DFT results

PBEsol run on Tl (space group P6_3/mmc), at 2 GPa finished: calculated band gap = 0.00 eV [observed: Tl (P63/mmc) at ambient pressure: band gap = 0 eV (a metal, no gap)]
r²SCAN run on hexagonal SnPt, biaxial ε_∥ = -3.6%, (0001) plane finished: calculated band gap = 0.00 eV [observed: unstrained SnPt (B8_1, P63/mmc): band gap = 0 eV (a metal, no gap)]
HSE06 run on BiCaLi (space group Pnma) finished: calculated band gap = 1.09 eV
MS2 run on Al2InScN4 (space group P4mm), at the lattice parameters of ScGaAl2N4 finished: calculated band gap = 0.62 eV
PBEsol run on wurtzite GaN finished: calculated band gap = 1.87 eV [observed: band gap = 3.44 eV (hexagonal, 298 K)]
r²SCAN run on Al10MoW (space group P312), biaxial ε_∥ = +2%, (0001) plane finished: calculated band gap = 0.00 eV
PBE run on Tl2TeI6 (space group P2_1/c) finished: calculated band gap = 1.68 eV [observed: optical gap = 1.47 eV (optical)]
r²SCAN run on Sr2MnMoO6 (space group I4/m) finished: calculated band gap = 0.50 eV